Computed values

Calculations on CaPdAsO6 (space group P312) with DFT-r2SCAN yield a unscreened plasma energy of free electrons of 0.98 eV, a sunlight absorbed by an opaque piece of 81 %, a daylight through a 10 nm film of 87 %, a width of hyperbolic range of 0.00 eV and a mean interband ε2 from 800 to 2500 nm of 5.0.
With DFT-PBEsol, we obtain for Pd14PtFe (space group Amm2, #38) a density of states within about 0.4 eV of the Fermi level of 1.464 states/eV per atom, a spin polarisation near the Fermi level of -14.74 % and a largest spin moment on one atom of 3.373 μB.
Calculations on Ti3N2 (space group R-3c, #167) with DFT-r2SCAN yield a strain at the best match to GaN(0001) that keeps its symmetry of 6.6 %, a smallest cell that fits GaN(0001) within 2% of 167 Å², a strain at the best simple match to GaN(0001) that keeps its symmetry of 6.6 % and a strain at the best simple match to GaN(0001) of 6.6 %.
With DFT-r2SCAN, we obtain for the Ni 2p core level of CuNi (space group P4/nmm, #129) (reference: NiAl, in space group 221) a binding energy from the Fermi level of 852.03 eV, a binding energy shift of -0.77 eV, an initial state part of the shift of -0.05 eV and a screening part of the shift of -0.72 eV.
Calculations on C10H10N4O2 (space group C2/c) with r²SCAN+rVV10 yield a hole mass (at 6° from c) of 13 m_e.
With DFT-r2SCAN, we obtain for ZnV4C2P (space group P-6m2, #187) (remark: metallic, and in good metals electrons carry most of the heat) an electronic thermal conductivity by Wiedemann Franz at 300 K of 22 W/(m K), a bulk over shear modulus of 1.42, a longitudinal sound speed of 7.92 km/s, a transverse sound speed of 4.77 km/s, a mean sound speed of 5.28 km/s, a Debye temperature of 697 K and a minimum lattice thermal conductivity of 1.9 W/(m K).
Calculations on UCo2Ge2 (space group C2/m) with DFT-r2SCAN yield an elastic constant (C46) of -6.3 GPa.
Calculations on Hf2InB2 (space group Cmmm) with DFT-r2SCAN yield a resistivity times mean free path along worst axis of 20.0 ×10⁻¹⁶ Ω m².
With r²SCAN with HSE06 band edges, we obtain for Al vacancy in Ba3Al4O9 (space group P-1) (site 2i at 0.41 0.18 0.81) (remark: further charges may be stable) an emission width at 300 K (electron capture at charge -2) of 0.59 eV.
Calculations on Pt6Rh2Mn (space group C2/m, #12) with SevenNet-0 (machine-learned potential) (remark: not the ground state) yield a formation energy of -0.09 eV per atom.
Calculations on Al4Ga3P3As4 (space group R3m, #160) with DFT-PBEsol yield a transverse speed of sound in a polycrystal of 3.368 km/s and an elastic Debye temperature of 399.7 K.
With r²SCAN+rVV10, we obtain for Ga5Rh5Sb (space group P3m1, #156) a magnetic moment of 0.00 μB per atom.
With DFT-r2SCAN, we obtain for UMnSr2S5 (space group Cmc21, #36) a mean Bader basin volume (Sr) of 19.1 Å³, a mean Bader basin volume (Mn) of 13.0 Å³, a mean Bader basin volume (U) of 19.5 Å³ and a mean Bader basin volume (S) of 29.9 Å³.
Calculations on Sr2IrAgC (space group P4/mmm) with DFT-r2SCAN yield a shear modulus of 35.8 GPa, a Young's modulus of 91.8 GPa, a Poisson ratio of 0.28, a density of 6.92 g/cm³, a hydrostatic bulk modulus of 61.5 GPa and a universal anisotropy index of 4.3.
Calculations on Cs2MnPo2 (space group Ibam) with DFT-r2SCAN yield a mean field temperature of 310 K, a Curie Weiss temperature of -329 K, a magnon bandwidth of 32 meV and a fastest magnon speed of 18 km/s.
With mBEEF, we obtain for Al2Ga3Ti3 (space group Pmmm, #47) a volume of 15.5 Å³ per atom.
With r²SCAN+rVV10 with HSE06 band edges, we obtain for a substitutional La impurity at the Ba site (LaBa) in TiBa2S4 (space group Pnma, #62) (Wyckoff position 4c at (0.02, 0.25, 0.17)) (remark: further charges may be stable) a transition level above valence band (+1/0) of 2.48 eV and a transition level below conduction band (+1/0) of 0.47 eV.
With HSE06 with spin–orbit coupling, we obtain for electrons in LaSeF (space group P63/mmc, #194) a Seebeck coefficient at 300 K (doping 1e+18 per cm³) of -364 μV/K, a Seebeck coefficient at 300 K (doping 1e+19 per cm³) of -177 μV/K and a Seebeck coefficient at 300 K (doping 1e+20 per cm³) of -53 μV/K.
With DFT-PBEsol, we obtain for wurtzite InSb (space group P63mc) a volume of 34.7 Å³ per atom. Experimentally, InSb (F-43m) has a volume of 33.98 Å³/atom (diffraction).
With MACE-MPA-0 (machine-learned potential), we obtain for CdZrSi2O7 (space group C2) (-1.5% uniaxial strain along [100]) an energy relative to the unstrained cell of 1.430 meV/atom and a uniaxial stress, positive in tension of -2.376 GPa.
With DFT-r2SCAN, we obtain for Ga2Rh2MgLa (space group P-3m1, #164) a quadrupole coupling size (Ga) of 14.3 MHz and a highest NQR line (Ga) of 7.13 MHz.
With r²SCAN+U, we obtain for TiTaV2O6 (space group P1) a vibrational free energy (50 K) of 67 meV/atom, a vibrational free energy (100 K) of 66 meV/atom, a vibrational free energy (200 K) of 59 meV/atom, a vibrational free energy (298 K) of 44 meV/atom, a vibrational free energy (600 K) of -36 meV/atom and a vibrational free energy (1000 K) of -198 meV/atom.
With r²SCAN+rVV10, we obtain for Tl2UO2(TeO3)2 (space group P21/c) a mean Bader charge (Tl) of 0.80 e, a mean Bader charge (U) of 3.05 e, a mean Bader charge (Te) of 2.34 e and a mean Bader charge (O) of -1.17 e.
With DFT-r2SCAN, we obtain for Sc8CO3N3 (space group R-3m, #166) a resistivity times mean free path along worst axis of 17.7 ×10⁻¹⁶ Ω m².